{"formula": "orthorhombic BaTi2O5", "sg": "#59", "xc": "DFT (r2SCAN)", "calculated density [g/cm3]": 4.32, "cohesive energy [eV/atom]": 6.56, "measured": "BaTi2O5 (monoclinic, C2): density 5.2 g/cm³ (single crystal)"}
{"formula": "CsKCa2Bi2", "sg": "Pmn21", "xc": "r²SCAN+rVV10", "calculated density [g/cm3]": 4.71, "formation energy with respect to competing phases [meV/atom]": 39, "cohesive energy [eV/atom]": 2.73}
{"formula": "monoclinic Mn2CrI7", "sg": "#5", "xc": "r²SCAN+U", "calculated density [g/cm3]": 4.17}
{"formula": "tetragonal Mn2TlPb2As2", "sg": "#107", "xc": "DFT (r2SCAN)", "calculated density [g/cm3]": 8.55, "cohesive energy [eV/atom]": 3.04, "total density of states (TDOS) at EF [per eV per atom]": 0.246}
{"formula": "orthorhombic Cs2Se", "sg": "#62", "xc": "r²SCAN+rVV10", "calculated density [g/cm3]": 4.46, "formation energy with respect to competing phases [meV/atom]": -177, "cohesive energy [eV/atom]": 2.74, "measured": "Cs2Se (phase not stated): density 4.39 g/cm³ (pycnometric), cohesive energy 2.85 eV per atom (heats of formation)"}
{"formula": "monoclinic LuBiF6", "sg": "#11", "xc": "DFT (r2SCAN)", "calculated density [g/cm3]": 8.04, "formation energy with respect to competing phases [meV/atom]": 6, "cohesive energy [eV/atom]": 4.98}
{"formula": "orthorhombic Cs7Co2O6(O2)2", "sg": "#69", "xc": "r²SCAN+U", "calculated density [g/cm3]": 4.53}
{"formula": "cubic Rb2HfF6", "sg": "#225", "xc": "DFT (r2SCAN)", "calculated density [g/cm3]": 4.52, "formation energy with respect to competing phases [meV/atom]": 51, "cohesive energy [eV/atom]": 5.11}
{"formula": "monoclinic Ca2IrSi2", "sg": "#12", "xc": "DFT (r2SCAN)", "calculated density [g/cm3]": 5.33, "formation energy with respect to competing phases [meV/atom]": 25, "cohesive energy [eV/atom]": 4.90, "total density of states (TDOS) at EF [per eV per atom]": 0.35}
{"formula": "orthorhombic TlCl", "sg": "#63", "xc": "r²SCAN+rVV10", "calculated density [g/cm3]": 6.78, "formation energy with respect to competing phases [meV/atom]": 14, "cohesive energy [eV/atom]": 3.03, "measured": "TlCl (Pm-3m): density 7.02 g/cm³, cohesive energy 2.639 eV per atom"}
{"formula": "monoclinic TlTaB2O6", "sg": "#9", "xc": "DFT (r2SCAN)", "calculated density [g/cm3]": 6.09, "formation energy with respect to competing phases [meV/atom]": 1, "cohesive energy [eV/atom]": 6.50}
{"formula": "Ba6CdSn3Nb2O18", "sg": "I4/m", "xc": "DFT (r2SCAN)", "calculated density [g/cm3]": 6.78, "formation energy with respect to competing phases [meV/atom]": 21, "cohesive energy [eV/atom]": 5.60}
{"formula": "trigonal Li2Ba2Ir2O9", "sg": "#164", "xc": "DFT (r2SCAN)", "calculated density [g/cm3]": 6.74, "cohesive energy [eV/atom]": 4.83}
{"formula": "orthorhombic MnRu2S6", "sg": "#58", "xc": "DFT (r2SCAN)", "calculated density [g/cm3]": 5.52, "cohesive energy [eV/atom]": 4.36}
{"formula": "DyGa2Te2", "sg": "P-3m1", "xc": "DFT (r2SCAN)", "calculated density [g/cm3]": 5.97, "formation energy with respect to competing phases [meV/atom]": 105, "total density of states (TDOS) at EF [per eV per atom]": 0.30}
{"formula": "tetragonal LuScP2O8", "sg": "#119", "xc": "DFT (PBEsol)", "calculated density [g/cm3]": 5.168, "mean distance to the closest neighbouring atom [Å]": 1.657, "unit-cell edge length a [Å]": 6.702, "c-axis lattice parameter [Å]": 5.864, "average distance d_avg from Lu to the 8 nearest atoms [Å]": 2.268, "average distance d_avg from Sc to the 8 nearest atoms [Å]": 2.232}
{"formula": "cubic K3InBr4", "sg": "#221", "xc": "DFT (r2SCAN)", "calculated density [g/cm3]": 3.17, "formation energy with respect to competing phases [meV/atom]": 9, "cohesive energy [eV/atom]": 2.96}
{"formula": "PaTi2O2", "sg": "Cmmm", "xc": "DFT (r2SCAN)", "calculated density [g/cm3]": 9.00, "cohesive energy [eV/atom]": 6.52, "total density of states (TDOS) at EF [per eV per atom]": 0.568}
{"formula": "orthorhombic Sr2IrN3", "sg": "#71", "xc": "rev-vdW-DF2", "calculated density [g/cm3]": 7.16, "formation energy with respect to competing phases [meV/atom]": 189, "total density of states (TDOS) at EF [per eV per atom]": 0.75}
{"formula": "D022 NbPd3", "sg": "#139", "xc": "DFT (PBEsol)", "calculated density [g/cm3]": 11.45, "mean distance to the closest neighbouring atom [Å]": 2.741, "unit-cell edge length a [Å]": 3.877, "c-axis lattice parameter [Å]": 7.957, "average distance from the Pd site to its 12 nearest neighbors [Å]": 2.765, "measured": "a = 3.87, c = 7.96 Å (diffraction)"}
{"formula": "cubic HfPtSi", "sg": "#216", "xc": "DFT (PBE)", "calculated density [g/cm3]": 11.71, "formation energy with respect to competing phases [meV/atom]": 100, "cohesive energy [eV/atom]": 6.50}
{"formula": "tetragonal LuFe4Ga8", "sg": "#139", "xc": "DFT (r2SCAN)", "calculated density [g/cm3]": 8.37, "cohesive energy [eV/atom]": 3.74, "total density of states (TDOS) at EF [per eV per atom]": 0.502}
{"formula": "orthorhombic BiIrTe", "sg": "#31", "xc": "DFT (PBEsol)", "calculated density [g/cm3]": 12.13, "total density of states (TDOS) at EF [per eV per atom]": 0.17, "measured": "BiIrTe (mayingite, Pa-3): density 12.77 g/cm³ (from X-ray cell)"}
{"formula": "orthorhombic VCoB3", "sg": "#63", "xc": "DFT (r2SCAN)", "calculated density [g/cm3]": 6.14, "formation energy with respect to competing phases [meV/atom]": -4, "cohesive energy [eV/atom]": 6.17, "total density of states (TDOS) at EF [per eV per atom]": 0.34}
{"formula": "tetragonal TlLaF4", "sg": "#123", "xc": "DFT (r2SCAN)", "calculated density [g/cm3]": 6.30, "formation energy with respect to competing phases [meV/atom]": 40, "cohesive energy [eV/atom]": 5.18}
{"formula": "cubic Laves phase SrAl2", "xc": "DFT (PBE)", "calculated density [g/cm3]": 3.31, "cohesive energy [eV/atom]": 3.08, "total density of states (TDOS) at EF [per eV per atom]": 0.49, "measured": "SrAl2 (orthorhombic, Imma): density 3.12 g/cm³"}
{"formula": "TiCrSe2", "sg": "P-3m1", "xc": "DFT (PBE)", "calculated density [g/cm3]": 5.922, "mean distance to the closest neighbouring atom [Å]": 2.622, "unit-cell edge length a [Å]": 3.672, "c-axis lattice parameter [Å]": 6.192, "average distance from the Cr site to its 6 nearest neighbors [Å]": 2.618}
{"formula": "tetragonal CaPt2P2", "sg": "#139", "xc": "DFT (r2SCAN)", "calculated density [g/cm3]": 9.66, "formation energy with respect to competing phases [meV/atom]": 242, "cohesive energy [eV/atom]": 4.87, "total density of states (TDOS) at EF [per eV per atom]": 0.35}
{"formula": "rhombohedral ZrCoAs", "sg": "#160", "xc": "DFT (r2SCAN)", "calculated density [g/cm3]": 7.86, "formation energy with respect to competing phases [meV/atom]": 78, "cohesive energy [eV/atom]": 5.24}
{"formula": "CsAuPo", "sg": "P63/mmc", "xc": "DFT (r2SCAN)", "calculated density [g/cm3]": 7.55, "formation energy with respect to competing phases [meV/atom]": 28, "cohesive energy [eV/atom]": 2.76, "total density of states (TDOS) at EF [per eV per atom]": 0.05}
{"formula": "CaIrBO5", "sg": "C2/c", "xc": "DFT (r2SCAN)", "calculated density [g/cm3]": 6.44, "cohesive energy [eV/atom]": 5.70, "total density of states (TDOS) at EF [per eV per atom]": 0.144}
{"formula": "tetragonal TlInSe2", "sg": "#140", "xc": "r²SCAN+rVV10", "calculated density [g/cm3]": 7.11, "formation energy with respect to competing phases [meV/atom]": -41, "cohesive energy [eV/atom]": 3.27, "measured": "density 7.18 g/cm³ (tetragonal, single crystal, 293 K)"}